Computed values

When YWB₄ (Pbam, no. 55) is calculated with r²SCAN, the direction-averaged coefficient of linear thermal expansion (CLTE) at 300 K is 5.1 ×10⁻⁶ K⁻¹, the mean αL (300–1000 K) is 6.7 ×10⁻⁶ K⁻¹, the coefficient of thermal expansion at 300 K in the full quasiharmonic approximation is 5.2 ×10⁻⁶ K⁻¹, the average Gruneisen parameter at 300 K is 1.33, the rate of pressure rise with temperature at constant volume at 300 K is 3.4 MPa/K and the zero-point volume expansion is 0.75 % of volume.
In the lab, GeSb2Te4 (R-3m) shows a density of 6.467 g/cm³ (stable, layered, calculated from lattice parameters). In the lab, GeSb2Te4 (alloy, 21-layer polytype, R-3m) shows a linear thermal expansion coefficient of 16.7 10⁻⁶/K (295 K, synchrotron powder X-ray diffraction). When hexagonal GeSb2Te4 (R-3m) is calculated with r2SCAN+rVV10, the direction-averaged coefficient of linear thermal expansion (CLTE) at 300 K is 21.0 ×10⁻⁶ K⁻¹, the average Gruneisen parameter at 300 K is 1.53, the rate of pressure rise with temperature at constant volume at 300 K is 2.0 MPa/K, the zero-point volume expansion is 0.33 % of volume, the mean atomic volume Vat (T = 300 K) is 31.56 Å³ per atom and the mass density at 300 K is 6.21 g/cm³.
We ran r²SCAN on MgZn₃Se₄ (P4̄3m, no. 215) and found that its direction-averaged coefficient of linear thermal expansion (CLTE) at 300 K is 7.4 ×10⁻⁶ K⁻¹, its mean αL (300–1000 K) is 8.0 ×10⁻⁶ K⁻¹, its coefficient of thermal expansion at 300 K in the full quasiharmonic approximation is 7.7 ×10⁻⁶ K⁻¹, its average Gruneisen parameter at 300 K is 0.81, its rate of pressure rise with temperature at constant volume at 300 K is 1.3 MPa/K and its zero-point volume expansion is 0.43 % of volume.